DFT-r2SCAN run on cubic ZnPdSc2 (No. 225) (remark: metallic, and in good metals electrons carry most of the heat) finished: electronic thermal conductivity by Wiedemann Franz at 300 K = 32 W/(m K), bulk over shear modulus = 2.39, longitudinal sound speed = 5.13 km/s, transverse sound speed = 2.66 km/s, mean sound speed = 2.97 km/s, Debye temperature = 337 K, minimum lattice thermal conductivity = 0.84 W/(m K)
DFT-r2SCAN run on cubic Al2PtNi (No. 225) (remark: metallic, and in good metals electrons carry most of the heat) finished: electronic thermal conductivity by Wiedemann Franz at 300 K = 75 W/(m K), bulk over shear modulus = 3.48, longitudinal sound speed = 5.22 km/s, transverse sound speed = 2.38 km/s, mean sound speed = 2.68 km/s, Debye temperature = 338 K, minimum lattice thermal conductivity = 1.0 W/(m K)
DFT-r2SCAN run on hexagonal Au5Ag (No. 189) (remark: metallic, and in good metals electrons carry most of the heat) finished: electronic thermal conductivity by Wiedemann Franz at 300 K = 190 W/(m K), bulk over shear modulus = 5.51, longitudinal sound speed = 3.21 km/s, transverse sound speed = 1.23 km/s, mean sound speed = 1.39 km/s, Debye temperature = 159 K, minimum lattice thermal conductivity = 0.47 W/(m K)
DFT-r2SCAN run on shandite-type In2Rh3S2 (remark: metallic, and in good metals electrons carry most of the heat) finished: electronic thermal conductivity by Wiedemann Franz at 300 K = 12 W/(m K), bulk over shear modulus = 1.99, longitudinal sound speed = 4.82 km/s, transverse sound speed = 2.64 km/s, mean sound speed = 2.95 km/s, Debye temperature = 336 K, minimum lattice thermal conductivity = 0.83 W/(m K)
DFT-r2SCAN run on tetragonal AlGa3Sr (No. 107) (remark: metallic, and in good metals electrons carry most of the heat) finished: electronic thermal conductivity by Wiedemann Franz at 300 K (PBEsol) = 38 W/(m K), bulk over shear modulus = 2.11, longitudinal sound speed = 4.31 km/s, transverse sound speed = 2.32 km/s, mean sound speed = 2.59 km/s, Debye temperature = 279 K, minimum lattice thermal conductivity = 0.65 W/(m K)
DFT-r2SCAN run on Cu2MnAl Heusler alloy (Fm-3m) (remark: metallic, and in good metals electrons carry most of the heat) finished: electronic thermal conductivity by Wiedemann Franz at 300 K (PBEsol) = 110 W/(m K), bulk over shear modulus = 2.44, longitudinal sound speed = 5.49 km/s, transverse sound speed = 2.83 km/s, mean sound speed = 3.17 km/s, Debye temperature = 402 K, minimum lattice thermal conductivity = 1.1 W/(m K) [measured: Debye temperature = 376 K (from elastic constants, from the elastic constants measured at 300 K by Michelutti et al.)]
DFT-r2SCAN run on HoCuGe (P63mc) (remark: metallic, and in good metals electrons carry most of the heat) finished: electronic thermal conductivity by Wiedemann Franz at 300 K = 21 W/(m K), bulk over shear modulus = 1.61, longitudinal sound speed = 4.42 km/s, transverse sound speed = 2.58 km/s, mean sound speed = 2.86 km/s, Debye temperature = 322 K, minimum lattice thermal conductivity = 0.76 W/(m K)
DFT-r2SCAN run on Mo2C (Pbcn) (remark: metallic, and in good metals electrons carry most of the heat) finished: electronic thermal conductivity by Wiedemann Franz at 300 K = 22 W/(m K), bulk over shear modulus = 1.96, longitudinal sound speed = 7.54 km/s, transverse sound speed = 4.15 km/s, mean sound speed = 4.63 km/s, Debye temperature = 595 K, minimum lattice thermal conductivity = 1.6 W/(m K) [measured: longitudinal speed of sound = 6.906 km/s (polycrystal, ultrasonic pulse-echo), transverse speed of sound = 3.905 km/s (polycrystal, ultrasonic pulse-echo), mean speed of sound = 4.343 km/s (polycrystal, ultrasonic pulse-echo), Debye temperature = 473 K (α-Mo2C, orthorhombic, calorimetric, carbon ordered, low-temperature heat capacity)]
DFT-r2SCAN run on tetragonal Ir2Zr2La (No. 139) (remark: metallic, and in good metals electrons carry most of the heat) finished: electronic thermal conductivity by Wiedemann Franz at 300 K = 20 W/(m K), bulk over shear modulus = 4.10, longitudinal sound speed = 4.12 km/s, transverse sound speed = 1.77 km/s, mean sound speed = 2.00 km/s, Debye temperature = 210 K, minimum lattice thermal conductivity = 0.53 W/(m K)
DFT-r2SCAN run on cubic Ti3HfN4 (No. 221) (remark: metallic, and in good metals electrons carry most of the heat) finished: electronic thermal conductivity by Wiedemann Franz at 300 K = 34 W/(m K), bulk over shear modulus = 1.52, longitudinal sound speed = 8.35 km/s, transverse sound speed = 4.94 km/s, mean sound speed = 5.48 km/s, Debye temperature = 754 K, minimum lattice thermal conductivity = 2.2 W/(m K)
DFT-r2SCAN run on BaAgIn6 (P4/mmm) (remark: metallic, and in good metals electrons carry most of the heat) finished: electronic thermal conductivity by Wiedemann Franz at 300 K (PBEsol) = 32 W/(m K), bulk over shear modulus = 2.31, longitudinal sound speed = 3.20 km/s, transverse sound speed = 1.68 km/s, mean sound speed = 1.88 km/s, Debye temperature = 185 K, minimum lattice thermal conductivity = 0.40 W/(m K)
DFT-r2SCAN run on orthorhombic Pt3La2Si (No. 25) (remark: metallic, and in good metals electrons carry most of the heat) finished: electronic thermal conductivity by Wiedemann Franz at 300 K (PBEsol) = 13 W/(m K), bulk over shear modulus = 4.38, longitudinal sound speed = 3.62 km/s, transverse sound speed = 1.51 km/s, mean sound speed = 1.71 km/s, Debye temperature = 181 K, minimum lattice thermal conductivity = 0.47 W/(m K)
DFT-r2SCAN run on cubic Co8N (No. 225) (remark: metallic, and in good metals electrons carry most of the heat) finished: electronic thermal conductivity by Wiedemann Franz at 300 K (PBEsol) = 29 W/(m K), bulk over shear modulus = 2.20, longitudinal sound speed = 6.37 km/s, transverse sound speed = 3.39 km/s, mean sound speed = 3.79 km/s, Debye temperature = 519 K, minimum lattice thermal conductivity = 1.6 W/(m K)
DFT-r2SCAN run on tetragonal AuNbTi (No. 129) (remark: metallic, and in good metals electrons carry most of the heat) finished: electronic thermal conductivity by Wiedemann Franz at 300 K = 26 W/(m K), bulk over shear modulus = 3.00, longitudinal sound speed = 4.61 km/s, transverse sound speed = 2.21 km/s, mean sound speed = 2.49 km/s, Debye temperature = 287 K, minimum lattice thermal conductivity = 0.75 W/(m K)
DFT-r2SCAN run on Y3Co3Si7 (Amm2) (remark: metallic, and in good metals electrons carry most of the heat) finished: electronic thermal conductivity by Wiedemann Franz at 300 K = 9.7 W/(m K), bulk over shear modulus = 2.08, longitudinal sound speed = 6.51 km/s, transverse sound speed = 3.53 km/s, mean sound speed = 3.94 km/s, Debye temperature = 467 K, minimum lattice thermal conductivity = 1.2 W/(m K)
DFT-r2SCAN run on SrCu2Si2 (I4/mmm) (remark: metallic, and in good metals electrons carry most of the heat) finished: electronic thermal conductivity by Wiedemann Franz at 300 K = 73 W/(m K), bulk over shear modulus = 1.49, longitudinal sound speed = 5.79 km/s, transverse sound speed = 3.45 km/s, mean sound speed = 3.81 km/s, Debye temperature = 439 K, minimum lattice thermal conductivity = 1.1 W/(m K)